DFT results

1. RbBi3O4I2 (Amm2): r2SCAN shifted to the HSE06 gap zero-frequency electronic refractive index 2.31, electronic part of the relative permittivity (ε$_{el}$) 5.33, 589 nm refractive index 2.45, long-wavelength Δn 0.165, optical birefringence at 589 nm 0.213, V$_{d}$ 11
2. C$_{2}$H$_{6}$MnO$_{6}$ (P2$_{1}$/c, monoclinic): r2SCAN+U+rVV10 shifted to the HSE06 gap zero-frequency electronic refractive index 1.55, electronic part of the relative permittivity (ε$_{el}$) 2.39, 589 nm refractive index 1.56, long-wavelength Δn 0.078, optical birefringence at 589 nm 0.083, V$_{d}$ 54
3. C$_{14}$H$_{10}$N$_{6}$ (P-1, triclinic): r2SCAN+rVV10 shifted to the HSE06 gap zero-frequency electronic refractive index 1.84, electronic part of the relative permittivity (ε$_{el}$) 3.37, 589 nm refractive index 1.89, long-wavelength Δn 0.226, optical birefringence at 589 nm 0.259, V$_{d}$ 19
4. Na4H2O (Pbam): r2SCAN shifted to the HSE06 gap zero-frequency electronic refractive index 1.63, electronic part of the relative permittivity (ε$_{el}$) 2.66, 589 nm refractive index 1.68, long-wavelength Δn 0.050, optical birefringence at 589 nm 0.058, V$_{d}$ 16
5. GdSBr (P2$_{1}$/c, monoclinic): r2SCAN+rVV10 shifted to the HSE06 gap zero-frequency electronic refractive index 2.25, electronic part of the relative permittivity (ε$_{el}$) 5.04, 589 nm refractive index 2.34, long-wavelength Δn 0.115, optical birefringence at 589 nm 0.141, V$_{d}$ 18
6. GaTaO$_{4}$ (gallium tantalum oxide) (C2/m, monoclinic): r2SCAN shifted to the HSE06 gap zero-frequency electronic refractive index 1.94, electronic part of the relative permittivity (ε$_{el}$) 3.78, 589 nm refractive index 1.98, long-wavelength Δn 0.052, optical birefringence at 589 nm 0.052, V$_{d}$ 40
7. Fe4OF6 (P42/nmc): r2SCAN+U shifted to the HSE06 gap zero-frequency electronic refractive index 1.67, electronic part of the relative permittivity (ε$_{el}$) 2.77, 589 nm refractive index 1.69, long-wavelength Δn 0.032, optical birefringence at 589 nm 0.035, V$_{d}$ 38
8. C$_{9}$H$_{4}$Ag$_{2}$N$_{2}$O$_{3}$ (C2/c, monoclinic): r2SCAN+rVV10 shifted to the HSE06 gap zero-frequency electronic refractive index 1.96, electronic part of the relative permittivity (ε$_{el}$) 3.85, 589 nm refractive index 2.09, long-wavelength Δn 0.413, optical birefringence at 589 nm 0.457, threshold energy for direct absorption of 1 per micrometer 2.51 eV
9. NdBaNaGe$_{3}$O$_{9}$ (P2$_{1}$2$_{1}$2$_{1}$, orthorhombic): r2SCAN shifted to the HSE06 gap zero-frequency electronic refractive index 1.75, electronic part of the relative permittivity (ε$_{el}$) 3.05, 589 nm refractive index 1.77, long-wavelength Δn 0.024, optical birefringence at 589 nm 0.025, V$_{d}$ 48
10. NaLiCaBr$_{4}$ (sodium lithium calcium bromide) (Imma, orthorhombic): r2SCAN+rVV10 shifted to the HSE06 gap zero-frequency electronic refractive index 1.72, electronic part of the relative permittivity (ε$_{el}$) 2.95, 589 nm refractive index 1.75, long-wavelength Δn 0.011, optical birefringence at 589 nm 0.012, V$_{d}$ 36
11. RbCeSe$_{2}$ (rubidium cerium selenide) (P6$_{3}$/mmc, hexagonal): r2SCAN+rVV10 shifted to the HSE06 gap zero-frequency electronic refractive index 2.06, electronic part of the relative permittivity (ε$_{el}$) 4.26, 589 nm refractive index 2.13, long-wavelength Δn 0.092, optical birefringence at 589 nm 0.109, V$_{d}$ 22
12. MnVO$_{5}$P (P-1, triclinic): r2SCAN+U shifted to the HSE06 gap zero-frequency electronic refractive index 1.85, electronic part of the relative permittivity (ε$_{el}$) 3.41, 589 nm refractive index 1.89, long-wavelength Δn 0.102, optical birefringence at 589 nm 0.120, V$_{d}$ 27
13. La$_{12}$Cu$_{6}$O$_{25}$ (lanthanum copper oxide) (C2, monoclinic): r2SCAN shifted to the HSE06 gap zero-frequency electronic refractive index 2.94, electronic part of the relative permittivity (ε$_{el}$) 8.67, 589 nm refractive index 2.51, long-wavelength Δn 1.029, optical birefringence at 589 nm 0.531, threshold energy for direct absorption of 1 per micrometer 1.28 eV
14. Sr3Al2O6 (I4/mmm): r2SCAN shifted to the HSE06 gap zero-frequency electronic refractive index 1.80, electronic part of the relative permittivity (ε$_{el}$) 3.24, 589 nm refractive index 1.82, long-wavelength Δn 0.024, optical birefringence at 589 nm 0.026, V$_{d}$ 47; vs experiment: Sr3Al2O6 (Pa-3): refractive index = 1.728 (powder, at 589 nm, grain immersion)
15. C$_{21}$H$_{21}$ClSn (R3, rhombohedral): r2SCAN+rVV10 shifted to the HSE06 gap zero-frequency electronic refractive index 1.79, electronic part of the relative permittivity (ε$_{el}$) 3.20, 589 nm refractive index 1.84, long-wavelength Δn 0.004, optical birefringence at 589 nm 0.008, V$_{d}$ 20
16. AgCu(NH$_{3}$)$_{4}$(SCN)$_{3}$ (C2/m, monoclinic): r2SCAN+rVV10 shifted to the HSE06 gap zero-frequency electronic refractive index 1.81, electronic part of the relative permittivity (ε$_{el}$) 3.26, 589 nm refractive index 1.84, long-wavelength Δn 0.270, optical birefringence at 589 nm 0.293, V$_{d}$ 31